First-principles data

ScTi2Sn (Cmcm); r2SCAN; magnetic moment 0.00 μB per atom
MnFeB (Pnma); r2SCAN; principal EFG component Vzz at the Mn site -0.75 ×10²¹ V/m²; asymmetry parameter η of the Mn EFG tensor 0.70; magnitude of e²qQ/h at the Mn site 5.99 MHz; highest zero-field quadrupole resonance frequency of the Mn nuclei 1.67 MHz; principal EFG component Vzz at the Fe site 2.70 ×10²¹ V/m²; asymmetry parameter η of the Fe EFG tensor 0.37
Bi2WO6 (P42/mnm), holes; r²SCAN + spin-orbit coupling; maximum power factor divided by relaxation time at room temperature 19 ×10¹⁰ W/(m K² s); maximum power factor divided by relaxation time at 600 K 47 ×10¹⁰ W/(m K² s); maximum power factor divided by relaxation time at 900 K 67 ×10¹⁰ W/(m K² s)
1T-tin diselenide (P-3m1), for T = 600 K; r²SCAN+rVV10; phonon frequency below which 50% of the heat is carried 54 cm⁻¹; phonon frequency below which 90% of the heat is carried 118 cm⁻¹
LiBrO4·H2O (C2/c); r2SCAN; static k value 5.8
AuAsTe4 (C2/m); r²SCAN+rVV10; elastic constant C55 13.6 GPa; elastic constant C66 41.4 GPa
SrRuO3 (Cm); r2SCAN; energy offset ΔE to the next same-spin valence band 0.25 eV
SnPb3Ge4 (P3m1); LDA; elastic stiffness c33 92.39 GPa; elastic stiffness c44 19.97 GPa; Poisson's ratio (Voigt–Reuss–Hill average) 0.294; longitudinal acoustic velocity (polycrystalline average) 3.255 km/s; transverse acoustic velocity vT in polycrystalline form 1.758 km/s; elastic Debye temperature θD 191.0 K
Hf3Rh4Ge2Si2 (Immm); r2SCAN; Fermi-level density of states 0.43 per eV per atom
BeO (P42/mnm), Cl on O's site, in the growth that favours it most; r²SCAN with HSE06 band edges; defect formation energy E^f for a mid-gap Fermi level 2.69 eV
ordered Rb0.5Na0.5TlBr0.5Cl1.5 (Pm); r2SCAN; conduction-band effective mass 0.78 m_e
NbCoTe2 (P3m1); PET-OMat-S+D3(BJ) (machine-learned potential); atomic volume 22.8 Å³/atom [experiment: NbCoTe2 (Cmce): volume 22.05 Å³/atom (diffraction)]
MgTiRhGa (F-43m); mTASK; directionally averaged hole effective mass (harmonic mean) 0.802 m_e
Ba2Pb3O8 (C2/m); PBEsol, with HSE06's band energies; acoustic phonon contribution to electron resistivity (to the nearest 5%) 0.00 %; electron momentum relaxation time 21 fs; electron mobility along the highest-mobility axis (full matrix elements) 110 cm² V⁻¹ s⁻¹; magnitude of the Seebeck coefficient at an electron concentration of 10¹⁸ cm⁻³ in that model 330 μV/K; conduction-band density-of-states mass from the HSE06 band structure 0.41 m_e; product of the electron mobility and the 3/2 power of the relative DOS effective mass 23 cm² V⁻¹ s⁻¹
SrMn4O8 (C2/m), neutral vacancy on the oxygen sublattice, Wyckoff position 8j (0.23, 0.24, 0.32), O-rich limit; r²SCAN+U; energy of formation 3.15 eV
Y4CSe3 (I4/mmm); r2SCAN; bulk modulus 86 GPa
yttrium oxyselenide (I4/mmm); r2SCAN; magnetic moment 0.00 μB per atom
Sr2PtI (P21/m); HSE06 (remark: doubtful: it includes the strain energy of another functional's geometry); heat of formation -1.21 eV atom⁻¹
T′-type La326 (001) surface, La-terminated, with 2 O beneath; r2SCAN; work function 3.23 eV
HgVO3 (P-1), p-type transport; r²SCAN + spin-orbit coupling; maximum power factor divided by relaxation time at room temperature 10 ×10¹⁰ W/(m K² s); maximum power factor divided by relaxation time at 600 K 18 ×10¹⁰ W/(m K² s); maximum power factor divided by relaxation time at 900 K 24 ×10¹⁰ W/(m K² s)
melt-quenched amorphous Se55Te32Ga13; r²SCAN+rVV10 (remark: a learned potential made the glass; its conductivities tend to be high); Cahill-Pohl lower limit to the thermal conductivity at room temperature 0.25 W m⁻¹ K⁻¹; high-temperature minimum thermal conductivity (Cahill model) 0.26 W m⁻¹ K⁻¹; longitudinal sound velocity 2.21 km/s; transverse sound velocity 1.19 km/s
Sr3ScTa2O9 (P-3m1); r2SCAN; shortest Ta–O bond length 1.96 Å; shortest Sc–O bond length 2.07 Å; shortest Sr–O bond length 2.83 Å
YNi2Zn4 (P42/mnm); r2SCAN; principal EFG component Vzz at the Y site -3.97 ×10²¹ V/m²; asymmetry parameter η of the Y EFG tensor 0.13; principal EFG component Vzz at the Ni site 4.65 ×10²¹ V/m²; asymmetry parameter η of the Ni EFG tensor 0.17; magnitude of e²qQ/h at the Ni site 18.2 MHz; highest zero-field quadrupole resonance frequency of the Ni nuclei 9.14 MHz
BeMg6Te7 (R3); HSE06; conduction-band effective mass 0.18 m_e
C49 ZrSi2(010)/tetragonal WO3(001) stack; r²SCAN+rVV10; shortest nearest-neighbour distance across the interface 2.11 Å
ordered Ga0.75Al0.25P0.25As0.75 (11-20) surface (P3m1), 4.0 Å thin film; r²SCAN+D4; conduction band minimum below the vacuum level 3.69 eV
Pt4B (Ccce); r2SCAN; Fermi-level density of states 0.41 per eV per atom
Nb2Cr2C3 (Cmcm); r2SCAN; mass density 7.14 g/cm³; energy above the lowest-energy combination of other phases 183 meV atom⁻¹; cohesive energy 6.28 eV atom⁻¹; DOS at the Fermi level 0.38 per eV per atom
Ti4AuAlN2 (P-6m2); r2SCAN; bare intraband plasma frequency ħω_p 2.66 eV; minimum Drude plasma frequency over polarization directions 2.22 eV; lowest plasmon energy 14.19 eV; solar absorptance of an opaque sample 42 %; luminous transmittance T_lum for a 10 nm thin film 23 %; energy width ΔE of the hyperbolic window 0.00 eV
BaTe2F10 (C2/c), electrons; r²SCAN + spin-orbit coupling; maximum power factor divided by relaxation time at room temperature 7.0 ×10¹⁰ W/(m K² s); maximum power factor divided by relaxation time at 600 K 10 ×10¹⁰ W/(m K² s); maximum power factor divided by relaxation time at 900 K 11 ×10¹⁰ W/(m K² s)
Cs2MnW3O12 (R-3m); r²SCAN+U; basal-plane hole effective mass 2.8 m_e; m*h,∥c 4.8 m_e
tetragonal NbP(001)/tetragonal AgInSe2(110) contact; r²SCAN+rVV10 with HSE06 band edges (remark: this method failed a lab check: a barrier's change between two metals on one substrate); φBn -0.0682 eV; φBp 0.951 eV